Calculated properties

crystal & space group & case & theory & result & experimental value \\
\hline
FeV$_3$Nb$_2$ & R$\bar{3}$m, no. 166 & -3% biaxial strain in the (0001) plane & SevenNet-l3i5 (machine-learned potential) & lowest optical phonon at the zone centre (negative if imaginary) 118.5 cm⁻¹ & - \\
α-germanium(II) telluride & R3m, no. 160 & - & r2SCAN & volume 28 Å³ per atom & GeTe (Fm-3m): volume = 27.16 Å³/atom (diffraction) \\